DFT results

Within r²SCAN0, CdGaSbSe [R3m] (-3% biaxial strain in the (0001) plane) is found to have a calculated E_gap of 1.6 eV.
Within r²SCAN-L, cubic Lu1 Ni6 Se8 [Fm-3m] (on the lattice of LuCu6Se8) is found to have a calculated E_gap of 0.0 eV.
Within hybrid DFT (HSE06), monoclinic Ag2 S1 Se3 Si1 Zn1 [Cm] (Cm order with 67% unlike pairs) is found to have a calculated E_gap of 1.6 eV.
Within DFT-PBEsol, hexagonal Ag1 F1 [P63/mmc] (-2.4% biaxial strain in the (0001) plane) is found to have a calculated E_gap of 0.0 eV. In experiments on unstrained Ag1 F1 (rocksalt, Fm-3m), the band gap is 2.8 eV (indirect).
Within G0W0 with spin-orbit coupling, orthorhombic Cd3 O4 Zn1 [Pmn21] is found to have a calculated E_gap of 1.0 eV. Measurements on Cd3 O4 Zn1 (alloy, Fm-3m) find an optical gap of 2.8 eV.
Within hybrid DFT (HSE06), hexagonal Ga1 In1 S3 [P61] (at 4.5 GPa) is found to have a calculated E_gap of 3.4 eV. When Ga1 In1 S3 (P61) at ambient pressure is measured, the band gap is 2.73 eV (imaging spectroscopic ellipsometry).
Within hybrid DFT (HSE06), CuAlTe2 [I-42d] is found to have a calculated E_gap of 2.2 eV. In experiments on it, the band gap is 2.06 eV (approximate).
rhombohedral C3 Nb2 Zr2 [R3m] was studied in DFT (r2SCAN), where its calculated E_gap equals 0.0 eV.
Within DFT (LDA), trigonal Mo3 S1 Se7 W1 [P3m1] is found to have a calculated E_gap of 0.6 eV.
Within DFT (LDA), tetragonal H1 Na1 S1 [I4/m] is found to have a calculated E_gap of 2.8 eV.
Within DFT (r2SCAN), orthorhombic Ag2 Au4 Ga3 [Cmce] is found to have a calculated E_gap of 0.0 eV.
monoclinic Al1 Ga1 Mg1 Se2 Te2 [C2] was studied in hybrid DFT (HSE06), where its calculated E_gap equals 2.4 eV.